At the r2SCAN+D3(BJ) level, CdHfO3 (R-3) shows an average volume per atom of 13.0 Å^3/atom.
According to r2SCAN with spin–orbit coupling, electrons in the conduction band of BaMg₃TiN₄ (Cm) has a thermoelectric power at 600 K and a carrier density of 1e+18 cm⁻³ of -746 uV/K, a thermoelectric power at 600 K and a carrier density of 1e+19 cm⁻³ of -548 uV/K, a thermoelectric power at 600 K and a carrier density of 1e+20 cm⁻³ of -350 uV/K and a thermoelectric power at 600 K and a carrier density of 1e+21 cm⁻³ of -160 uV/K.
At the HSE level, LaMgFe₂O₆ (P1) shows a computed energy gap of 0.68 eV.
According to r2SCAN shifted to the HSE06 gap, RbTlRhF₆ (P312) has a zero-frequency electronic refractive index of 2.92, an electronic dielectric constant of 8.52, a long-wavelength Δn of 1.663, a birefringence at a wavelength of 589 nm of 1.124 and a threshold energy for direct absorption of 1 per micrometer of 0.93 eV.
At the r2SCAN+SOC level, C2H6Ca (P21/c) (remark: doubtful: it includes the strain energy of another functional's geometry) shows an E_form of -0.26 eV per atom.
At the HSE level, CaTi(SO₄)₃ (R3c) shows a computed min. direct gap of 4.04 eV and a computed fundamental gap including spin–orbit effects of 4.03 eV.
At the r²SCAN level, Pd2Si (Pnma) shows a plasma frequency along the a axis of 4.6 eV, a plasma energy ħω_p in the b direction of 4.5 eV and a plasma frequency ωp along c of 3.6 eV. In the lab, Pd2Si (P-62m) shows a plasma energy of 2.8 eV (Drude fit to optical constants).
At the HSE level, the Cs₂ThI₆ (111) surface (Fm3̄m) (6.9 Å film) shows a computed direct band gap of 4.297 eV.
According to r²SCAN, the (10-17) surface of TiW3C4 (R-3m) has a surface energy per unit area of 2.83 J/m^2.
At the HSE level, CdHgGe₂P₃As (P1) (on the lattice of ZnHgGe2P3As) shows a computed direct band gap of 1.415 eV.
According to r²SCAN, Mn₂Pd₇Cu₂ (Imm2) has a magnetic moment of 0.00 μB per atom.
At the r²SCAN level, CaZrSi₂O₇ (C2) (remark: signs depend on the cell's orientation) shows a SHG coefficient d22 of -1.36 pm/V, a SHG coefficient d14 of -1.29 pm/V, a SHG coefficient d23 of 0.83 pm/V and a SHG coefficient d16 of 0.14 pm/V.
At the BLYP level, K₂CrO₂ (P3̄m1) shows a lowest zone-center optical phonon frequency (negative if imaginary) of -76.88 cm⁻¹.
According to PET-OMAD-S (machine-learned potential), NbW2CN2 (Amm2) has an average volume per atom of 10.4 Å^3/atom.
According to r2SCAN+U shifted to the HSE06 gap, SrCr(PO₄)₂ (P1̄) has a zero-frequency electronic refractive index of 1.94, an electronic dielectric constant of 3.75, a refractive index at 589 nm of 2.07, a long-wavelength Δn of 0.271, a birefringence at a wavelength of 589 nm of 0.493 and a threshold energy for direct absorption of 1 per micrometer of 1.83 eV.
At the r²SCAN level, barium magnesium tetrafluoride (Cmcm) shows a nearest-neighbour bond length d(Mg–F) of 1.93 Å and a nearest-neighbour bond length d(Ba–F) of 2.64 Å.
At the HSE level, Bi(SO3)F (P21/m) shows a computed energy gap of 4.63 eV.
At the r²SCAN level, Ca4Au5Zn3 (Pm) shows an Au 5d PDOS per atom integrated over occupied states of 9.8, an occupied Au 5d band centre relative to EF of -4.85 eV, a Zn 3d PDOS per atom integrated over occupied states of 10 and an occupied Zn 3d band centre relative to EF of -7.52 eV.
According to HSE, Cu_Al⁰ in CuAlGe (F4̄3m) (24-atom cell) has a DOS within ~0.4 eV of EF of 0.242 states/eV per atom.
According to r²SCAN, Zr₃Mn₈Zn (P3m1) has an average volume per atom of 16.0 Å^3/atom.
At the r²SCAN level, EuPd₂Si₂ (I4/mmm) shows a shear modulus G of 50.7 GPa, a tensile modulus of 133 GPa, a lateral contraction ratio ν of 0.31, a density of 7.86 g/cc, a bulk modulus (K) of 115 GPa and a universal elastic anisotropy (AU) of 0.33.
According to r2SCAN with spin–orbit coupling, electrons in the conduction band of tetragonal lanthanum oxide fluoride has a maximum PF/τ at 300 K of 27 ×10¹⁰ W/(m K² s), a maximum PF/τ at 600 K of 45 ×10¹⁰ W/(m K² s) and a maximum PF/τ at 900 K of 50 ×10¹⁰ W/(m K² s).
At the HSE level, As_Sn in a-Sn₀.₃₃₃₃O₀.₆₆₆₇ (remark: this method failed its lab check; a learned potential made the glass; often metastable) shows a std. dev. of the +1/0 charge transition level (above VBM, over sites) of 0.21 eV, a std. dev. of the 0/-1 charge transition level (above VBM, over sites) of 0.38 eV and a std. dev. of the +1/-1 charge transition level (above VBM, over sites) of 0.17 eV.
According to revTPSS, iridium trisilicide (P6₃mc) has an average volume per atom of 15.1 Å^3/atom. In the lab, it shows a volume of 13.57 Å³/atom (diffraction).
According to r²SCAN, barite-type anhydrous calcium sulfate has a nearest-neighbour bond length d(S–O) of 1.46 Å and a nearest-neighbour bond length d(Ca–O) of 2.31 Å.
At the r²SCAN level, Pt8Al2Sb (C2/m) shows an E_form of -0.53 eV per atom.
According to r²SCAN, FrMn5Se8 (C2/m) has a principal EFG component Vzz at the Fr site of 21.4 ×10²¹ V/m² and an electric field gradient asymmetry η at the francium nucleus of 0.25.
At the r2SCAN+rVV10 level, Cs₂Pt₃Po₄ (Fmmm) shows an energy above the ground-state hull of 28 meV/atom, an E_coh of 3.82 eV per atom, a density of 8.95 g/cc and a formation energy with SOC of -0.387 eV per atom.
At the r²SCAN level, La6RhO12 (R-3) (at 300 K) shows an a-axis phonon thermal conductivity κph of 3.3 W/m·K, a b-direction phonon thermal conductivity kph of 3.3 W/m·K and a κL along c of 4.2 W/m·K.
According to SOGGA, WNb₂Mo₄ (R3m) has a computed energy gap of 0.00 eV.
According to r²SCAN, BaYF₅ (C2/c) has a F_vib including zero-point energy at 50 K of 43 meV/atom, a F_vib including zero-point energy at 100 K of 40 meV/atom, a F_vib including zero-point energy at 200 K of 27 meV/atom, a F_vib including zero-point energy at 298 K of 4 meV/atom, a F_vib including zero-point energy at 600 K of -109 meV/atom and a F_vib including zero-point energy at 1000 K of -316 meV/atom.
At the r2SCAN with HSE06's shift level, a-Al₂O₃-GeO₂ (35.1 mol% Al₂O₃, balance GeO₂) (remark: a learned potential made the glass) shows a computed optical band gap Eg from the Tauc plot of 4.432 eV and a refractive index at 633 nm of 1.722.